crystal, space group, case, method, remark, result, measured
tetragonal K2NiBr4, I4/mmm, -, r2SCAN+rVV10, -, net magnetic moment μ 0.00 μB/atom, -
antiperovskite Fe3GaC, -, "AFM, alternating (111) planes", GGA-PBEsol, doubtful: it includes the strain energy of another functional's geometry, E − EFM (reference started ferromagnetic) 44.86 meV per Fe atom, -
PtTe, R-3m, "sheet, 1 layer", PBE+D3(BJ), -, cleavage energy Ecl 1.02 J m-2, -
orthorhombic Si2SeCl2, Cmcm, -, r2SCAN+D4, -, net magnetic moment μ 0.00 μB/atom, -
hexagonal B4Se3S3I2, P63/m, treated as non-magnetic, r2SCAN+rVV10, -, enthalpy of formation -0.24 eV per atom, -
tetragonal titanium dihydride, -, -, GGA-PBEsol, -, D(E) averaged from about 0.2 eV below to about 0.2 eV above EF 0.382 states/eV per atom; average vF 2.406 10⁵ m/s; Voigt–Reuss–Hill shear modulus 25.84 GPa; VRH Young's modulus 73.33 GPa; energy difference ΔE with respect to the fluorite structure -2.70 meV per atom; ν_VRH 0.419, -
monoclinic AgCuSnS3, Cc, -, HSE, -, "calculated smallest direct band-gap energy Eg,dir 0.72 eV", -
tetragonal zirconium silicon telluride, P4/nmm, -3% uniaxial deformation along [110], PET-OMAD-S+D3(BJ) (machine-learned potential), -, volume per atom 19.5 Å3/atom, "unstrained ZrSiTe (P4/nmm): volume 21.66 Å³/atom (295 K, diffraction)"
cubic Laves phase NaAu2, -, -, PET-OMAD-S (machine-learned potential), -, K0 83 GPa, -
tetragonal ScZrBi, I4/mmm, -, r²SCAN, -, crystallographic density Dx 7.87 g/cm³; energy of cohesion 4.57 eV per atom; DOS at EF 1.07 per eV per atom, -
trigonal ScMnBi2, P-3m1, "double counting: fixed, kelvin: 600", "PBEsol+DMFT at 600 K with a fixed double counting, paramagnetic", -, DMFT spectral gap in the paramagnetic state 0.0 eV; largest screened local moment along one axis from paramagnetic DMFT 3.8 Bohr magnetons; maximum DMFT instantaneous local moment √⟨m_z²⟩ 3.87 Bohr magnetons, -
threefold vacancy in HfO2 at Δμ(O) = −1.9 eV, -, -, HSE, -, first-electron trap depth 2.10 eV; relaxation energy for the first trapped electron 1.28 eV; U parameter of the defect centre 0.515 eV; BE 0.000 eV, -
Mo2Pb9S4, P-3m1, -, r2SCAN+rVV10, -, enthalpy of formation -0.33 eV per atom, -
tetragonal InAlP2, P-4m2, with the lattice vectors of GaAlP2, AM05, -, directionally averaged hole effective mass (harmonic mean) 0.280 m_0, -
cubic rubidium aluminate, Fd-3m, -, HSE, -, calculated Eg 5.09 eV, -
Eu2SeF2, P-3m1, -, GGA-PBE, -, enthalpy of formation -3.05 eV per atom, -
tetragonal Hg(CN)2, I-42d, -, r2SCAN+rVV10, -, crystallographic density Dx 4.28 g/cm³; energy above the lowest-energy combination of other phases 585 meV per atom; energy of cohesion 4.58 eV per atom, "density 3.996 g/cm³ (tetragonal, 298 K)"
tetragonal caesium sulphide, P42/mnm, treated as non-magnetic, r2SCAN+rVV10, -, crystallographic density Dx 3.10 g/cm³; energy of cohesion 2.66 eV per atom, "Cs2S (Pnma): density 4.19 g/cm³ (direct density measurement), cohesive energy 2.74 eV per atom (heats of formation)"
trigonal PaO2F, P-3m1, -, GGA-PBE, -, crystallographic density Dx 8.21 g/cm³; energy above the lowest-energy combination of other phases -26 meV per atom; energy of cohesion 7.24 eV per atom, -
trigonal Ta2CH2, P-3m1, -, r²SCAN, -, enthalpy of formation -0.39 eV per atom, -
zinc-blende ZnO, -, -, r²SCAN, -, K0 150 GPa, "ZnO (wurtzite, P63mc): bulk modulus 139 GPa"
minrecordite CaZnC2O6, -, -, PBE+D3, -, calculated min. direct gap 5.004 eV, -
LaCu2Si2, I4/mmm, -, rev-vdW-DF2, -, D(E) averaged from about 0.2 eV below to about 0.2 eV above EF 0.284 states/eV per atom, -
monoclinic CsKHfCl6, P21/m, -, HSE, -, calculated Eg 5.48 eV, -